Computed values

C12H7FeNO3S3 in P21 by r²SCAN+rVV10 → energy above the hull (EAH) 288 meV/atom, cohesive energy per atom 5.22 eV/atom, theoretical density 1.79 g/cm3
ordered Mg0.25Zn0.75S in P-43m, #215 by HSE → calculated E_g (direct) 3.595 eV [lab value: Mg0.25Zn0.75S (alloy, P63mc): band gap 3.95 eV (film, 300 K, optical transmission)]
Sr2ZnBiN in P2_1/m, #11, temp. 300 K by r²SCAN+rVV10 → lattice thermal conductivity κ_L in the a direction 2.1 W m-1 K-1, b-axis lattice thermal conductivity 2.8 W m-1 K-1, κ_L along c 1.6 W m-1 K-1
BaLi2HfSe4 in I-42m by PET-OMAD-S (machine-learned potential) → E_f -1.42 eV/atom
tetragonal BiCoO3 in P4mm, #99 by r²SCAN+U → occupation n_2p per O atom 5.0, normalized first moment of the occupied O 2p projected density of states about the VBM -2.71 eV
Nb2PdSe4S2 in C2/m by r²SCAN+rVV10 → exfoliation energy 22.1 meV Å⁻², E_exf 77 meV/atom, Fermi-level DOS of the isolated layer 0.19 per eV per atom, valence–conduction band overlap in the monolayer 0.54 eV, work function of the layer 5.34 eV
LaFeC in C2/m, #12 by r²SCAN → maximum sphere-projected spin moment 1.66 μB
Mg3Si2As4 in C2/c by r²SCAN → silicon electric field gradient (V_zz) -2.83 ×10²¹ V/m², Si quadrupolar asymmetry parameter η_Q 0.44
LiAgTi2N2S2 in Pmm2 by r²SCANh → average volume per atom 14.1 Å³/atom
Ta4Co5As5 in I-4, #82, point defect C_As, 8g (0.09, 0.21, 0.75), in the defect's most favourable growth limit by r²SCAN with HSE06 band edges → formation energy ΔE_f with the Fermi level at the center of the bandgap 4.32 eV
Ba2CaCu2MoO8 in P4/mmm by HSE → calculated VBM–CBM gap 0.00 eV
Rb2PdF3Cl in Amm2, #38, fixed K2PdF3Cl cell by TASK → calculated VBM–CBM gap 2.09 eV